calcium dicarbide-I (space group I4/mmm, tetragonal), +1% uniaxial strain along [110]; DFT (PBEsol); frequency of the lowest Γ-point optical mode (negative values denote imaginary frequencies): 216.5 cm^-1
TiTaAl2 (space group P4/mmm); PET-MAD-S 1.6 (machine-learned potential); frequency of the lowest Γ-point optical mode (negative values denote imaginary frequencies): 129.0 cm^-1
rhombohedral Ca2N (calcium subnitride) (space group R-3m, rhombohedral), -1.5% biaxial strain in the (0001) plane; PET-OMAD-S (machine-learned potential); frequency of the lowest Γ-point optical mode (negative values denote imaginary frequencies): 178.8 cm^-1
orthorhombic ordered Si0.5Ge0.25Sn0.25 (space group Pmm2, orthorhombic), +0.75% biaxial strain in the (001) plane; DFT (PBEsol); frequency of the lowest Γ-point optical mode (negative values denote imaginary frequencies): 73.53 cm^-1
orthorhombic Ti2SnO6 (space group C222, orthorhombic); DFT (PBE); frequency of the lowest Γ-point optical mode (negative values denote imaginary frequencies): -31.37 cm^-1; average high-frequency dielectric constant: 3.183
rhombohedral Y2ScAlN4 (space group R-3m, rhombohedral); DFT (PBEsol); frequency of the lowest Γ-point optical mode (negative values denote imaginary frequencies): 104.0 cm^-1; lattice thermal conductivity at 300 K, averaged over x, y and z: 6.748 W/(m·K); basal-plane (⊥ c) lattice thermal conductivity at T = 300 K: 7.290 W/(m·K); c-axis lattice thermal conductivity at 300 K: 5.665 W/(m·K); Tr(κ_L)/3 at 300 K with zero isotopic mass variance: 6.749 W/(m·K)
tetragonal Ti2NbCN2 (space group I4/mmm, tetragonal); r2SCAN meta-GGA; frequency of the lowest Γ-point optical mode (negative values denote imaginary frequencies): 209.6 cm^-1
trigonal NbVC (space group P3m1, trigonal); PET-OMat-S (machine-learned potential); frequency of the lowest Γ-point optical mode (negative values denote imaginary frequencies): 183.9 cm^-1
NbRuSb half-Heusler; r2SCAN meta-GGA; frequency of the lowest Γ-point optical mode (negative values denote imaginary frequencies): 187.3 cm^-1
rock-salt calcium monosulfide (space group Fm-3m, cubic), +1.6% biaxial strain in the (111) plane; DFT (PBEsol); frequency of the lowest Γ-point optical mode (negative values denote imaginary frequencies): 218.1 cm^-1; lattice thermal conductivity at 300 K, averaged over x, y and z: 22.58 W/(m·K); basal-plane (⊥ c) lattice thermal conductivity at T = 300 K: 22.43 W/(m·K); c-axis lattice thermal conductivity at 300 K: 22.90 W/(m·K); Tr(κ_L)/3 at 300 K with zero isotopic mass variance: 24.20 W/(m·K)
wurtzite aluminium nitride, at 2 GPa; DFT (PBEsol); frequency of the lowest Γ-point optical mode (negative values denote imaginary frequencies): 235.7 cm^-1
PbSnSeTe (space group R3m), at 2 GPa; DFT (PBE); frequency of the lowest Γ-point optical mode (negative values denote imaginary frequencies): 34.01 cm^-1
tetragonal Ti2VCN2 (space group I4/mmm, tetragonal); DFT (PBEsol); frequency of the lowest Γ-point optical mode (negative values denote imaginary frequencies): 227.7 cm^-1; 300 K lattice-scattering resistivity in the basal plane: 18.62 uOhm cm; c-axis electron-phonon resistivity at 300 K: 65.36 uOhm cm; electron-phonon coupling strength λ: 0.631; electronic mean free path ℓ at 300 K: 3.780 nm
delafossite LaCuO2 (space group R-3m, rhombohedral); PET-OMAD-S (machine-learned potential); frequency of the lowest Γ-point optical mode (negative values denote imaginary frequencies): 101.0 cm^-1
rhombohedral ordered PbS0.5Se0.5 (space group R-3m, rhombohedral), -1.5% uniaxial strain along [1-100], other dimensions held; DFT (PBE); frequency of the lowest Γ-point optical mode (negative values denote imaginary frequencies): 40.45 cm^-1
cubic LiZnN (lithium zinc nitride) (space group F-43m, cubic), at 10 GPa; DFT-LDA; frequency of the lowest Γ-point optical mode (negative values denote imaginary frequencies): 400.7 cm^-1
NbRe5 (space group Cmmm); PET-OMAD-S (machine-learned potential); frequency of the lowest Γ-point optical mode (negative values denote imaginary frequencies): -36.20 cm^-1
w-boron nitride, +2% biaxial strain in the (10-10) plane; PET-OMat-S (machine-learned potential); frequency of the lowest Γ-point optical mode (negative values denote imaginary frequencies): 452.5 cm^-1; lattice thermal conductivity at 300 K, averaged over x, y and z: 491.4 W/(m·K); basal-plane (⊥ c) lattice thermal conductivity at T = 300 K: 517.3 W/(m·K); c-axis lattice thermal conductivity at 300 K: 439.6 W/(m·K); Tr(κ_L)/3 at 300 K with zero isotopic mass variance: 918.8 W/(m·K) [experiment: unstrained BN (h-BN, P63/mmc): thermal conductivity = 602 W/(m K) (in the basal plane, 298 K, trilayer, uncertainty 247); unstrained BN (hexagonal, P63/mmc): thermal conductivity = 1.7 W/(m K) (polycrystal, along c, 298 K, pyrolytic BN, textured); unstrained BN (zincblende, F-43m): thermal conductivity = 760 W/(m K) (298 K)]
Heusler LiPd2Ge (space group Fm-3m); PET-MAD-S 1.6 (machine-learned potential); frequency of the lowest Γ-point optical mode (negative values denote imaginary frequencies): 118.4 cm^-1
trigonal KTiS2 (space group P-3m1, trigonal); PET-MAD-S 1.6 (machine-learned potential); frequency of the lowest Γ-point optical mode (negative values denote imaginary frequencies): 112.8 cm^-1
tetragonal Ti2Mo2CN (space group I-4m2, tetragonal); r2SCAN meta-GGA; frequency of the lowest Γ-point optical mode (negative values denote imaginary frequencies): 112.3 cm^-1
Pt2Si (space group I4/mmm), at 1.5 GPa; r2SCAN meta-GGA; frequency of the lowest Γ-point optical mode (negative values denote imaginary frequencies): 138.9 cm^-1; 300 K lattice-scattering resistivity in the basal plane: 4.564 uOhm cm; c-axis electron-phonon resistivity at 300 K: 3.475 uOhm cm; electron-phonon coupling strength λ: 0.265; electronic mean free path ℓ at 300 K: 36.59 nm [experiment: Pt2Si (I4/mmm): resistivity = 35.2 μΩ cm (film, 295 K, four-point probe)]
CrB-type NbB (space group Cmcm); r2SCAN meta-GGA; frequency of the lowest Γ-point optical mode (negative values denote imaginary frequencies): 222.0 cm^-1
ZrWC2 (space group P-6m2); DFT (PBEsol); frequency of the lowest Γ-point optical mode (negative values denote imaginary frequencies): 168.7 cm^-1; 300 K lattice-scattering resistivity in the basal plane: 30.61 uOhm cm; c-axis electron-phonon resistivity at 300 K: 15.86 uOhm cm; electron-phonon coupling strength λ: 0.294; electronic mean free path ℓ at 300 K: 13.18 nm